compound; symmetry; case; functional; result; measured
chalcopyrite MgSiP₂; -; -; an independent-particle absorption spectrum (r2SCAN, shifted to HSE06's gap); "ε∞ (IPA) 7.66; static birefringence Δn (IPA) 0.024; independent-particle refractive index in the long-wavelength limit 2.77; spread of the absorption onset energy E_onset between polarisations 0.30 eV; calculated optical absorption edge minus bandgap 0.84 eV"; electronic permittivity 7.423 (single crystal, in the basal plane, ellipsometry)
ZrInKBr₆; R3; -; r2SCAN+rVV10 with independent particles and HSE06's gap; "ε∞ (IPA) 4.34; Abbe number (νd) 10.7; spread of the absorption onset energy E_onset between polarisations 0.00 eV; photovoltaic efficiency limit for an absorber thickness of 500 nm 2.2 %; optical absorption coefficient α at 589 nm 0.00 per μm"; -
SnPH₂I; Immm; -; r2SCAN with independent particles and optB86b-vdW's gap; "ε∞ (IPA) 8.32; spread of the absorption onset energy E_onset between polarisations 0.20 eV"; -
TlAuC₄N₄; C2/m; gap: own, wavelength: 589, thickness: 500; r2SCAN with independent particles and r2SCAN's gap; ε∞ (IPA) 3.26; -
InZn₂Ge₂As₅; C222₁; -; r2SCAN+rVV10 with independent particles and HSE06's gap; "ε∞ (IPA) 12.20; spread of the absorption onset energy E_onset between polarisations 0.04 eV; photovoltaic efficiency limit for an absorber thickness of 100 nm 17.9 %; optical absorption coefficient α at 589 nm 15.49 per μm"; -
SnKGeH; P3m1; -; r2SCAN with independent particles and r2SCAN's gap; "ε∞ (IPA) 10.37; spread of the absorption onset energy E_onset between polarisations 1.21 eV"; -
GaTeCl; Pnnm; gap: HSE06, wavelength: 589, thickness: 500; r2SCAN+rVV10 with independent particles and HSE06's gap; ε∞ (IPA) 5.88; -
Li2HgCl2; I4/mmm; -; an independent-particle absorption spectrum (r2SCAN+rVV10, shifted to HSE06's gap); "ε∞ (IPA) 4.27; static birefringence Δn (IPA) 0.140; independent-particle refractive index in the long-wavelength limit 2.07; spread of the absorption onset energy E_onset between polarisations 0.28 eV; calculated optical absorption edge minus bandgap 1.65 eV"; -